Computed values

r2SCAN+rVV10 gives monoclinic Hg2Cr2O8·H2O [C2/c] a mean atomic volume of 12.6 Å³ per atom. Experiment gives it a volume of 13.02 Å³/atom (diffraction). r2SCAN+U+rVV10 gives monoclinic Br4CsNi [C2/m] a mean atomic volume of 31.7 Å³ per atom. r2SCAN+D3(BJ)-ATM predicts that Hf4PdCu [P4/mmm] has a mean atomic volume of 18.7 Å³ per atom. PBEsol gives orthorhombic NiRu4 [Immm] a mean atomic volume of 12.8 Å³ per atom. r2SCAN+rVV10 gives rhombohedral At2SiSm2 [R-3m] a mean atomic volume of 35.1 Å³ per atom. r2SCAN gives orthorhombic In2O [Ibam] a mean atomic volume of 20.3 Å³ per atom. AM05 gives orthorhombic Ba2In2Se5 [Pbca] a mean atomic volume of 30.9 Å³ per atom. In experiments on it, the volume is 30.57 Å³/atom (diffraction). r2SCAN+SOC gives cubic NiPtV6 [Pm-3] a mean atomic volume of 13.1 Å³ per atom. r2SCAN predicts that hexagonal Al3AuRh2Zr3 [P-62m] has a mean atomic volume of 17.6 Å³ per atom. r2SCAN+U+rVV10 gives monoclinic Br9Fe3Na [Cc] a mean atomic volume of 32.7 Å³ per atom. PBEsol gives Nb2MoCo [P4/mmm] (+1.2% uniaxial strain along [001]) a mean atomic volume of 15.2 Å³ per atom. r2SCAN gives trigonal BaMg2N2 [P-3m1] a mean atomic volume of 15.7 Å³ per atom. vdW-DF3-opt2 gives tetragonal ordered InP0.5Sb0.5 [P-4m2] (at 3 GPa) a mean atomic volume of 23.4 Å³ per atom. HSE06 predicts that rhombohedral AgBaIn2 [R3m] has a mean atomic volume of 31.5 Å³ per atom. r2SCAN predicts that AgCuAuI2Br2 [P-4] (2 + 2 superlattice) has a mean atomic volume of 30.6 Å³ per atom. r2SCAN gives trigonal CuN12Nb10 [P-31m] a mean atomic volume of 10.8 Å³ per atom. LDA gives orthorhombic NiPt [Pmmn] a mean atomic volume of 12.6 Å³ per atom. r2SCAN gives LiCu2Mn6Te9 [Imm2] a mean atomic volume of 29.5 Å³ per atom. r2SCAN predicts that orthorhombic Eu3Rh [Pnma] has a mean atomic volume of 30.8 Å³ per atom. PBEsol predicts that monoclinic HfPd10V [C2/m] has a mean atomic volume of 14.7 Å³ per atom. r2SCAN gives TiNi6Al6 [Immm] a mean atomic volume of 12.7 Å³ per atom. r2SCAN gives delafossite AgO2Sc a mean atomic volume of 13.8 Å³ per atom. PET-MAD-S 1.6 (machine-learned potential) predicts that hexagonal FSY [P6_3mc] has a mean atomic volume of 19.2 Å³ per atom. In experiments on FSY (P63/mmc), the volume is 19.75 Å³/atom (diffraction). r2SCAN+U gives monoclinic Ca2NbO6V [P2_1/c] a mean atomic volume of 11.6 Å³ per atom. r2SCAN gives monoclinic O4PtRh [P2/m] a mean atomic volume of 10.6 Å³ per atom. r2SCAN predicts that tetragonal CrMoRh6 [P4/mmm] has a mean atomic volume of 13.8 Å³ per atom. r2SCAN gives Rh4IrAl5 [P4/mmm] a mean atomic volume of 13.2 Å³ per atom. r2SCAN predicts that rhombohedral LaRh9Sr2 [R-3m] has a mean atomic volume of 18.2 Å³ per atom. r2SCAN+rVV10 gives tetragonal FeNb4Si [P4/mcc] a mean atomic volume of 16.1 Å³ per atom. r2SCAN gives monoclinic Ag2IrLa8 [C2/m] a mean atomic volume of 31.8 Å³ per atom. r2SCAN gives trigonal As2Gd3Te [P-3m1] a mean atomic volume of 27.0 Å³ per atom. r2SCAN gives CuInHfTe2S [Cmcm] a mean atomic volume of 25.0 Å³ per atom.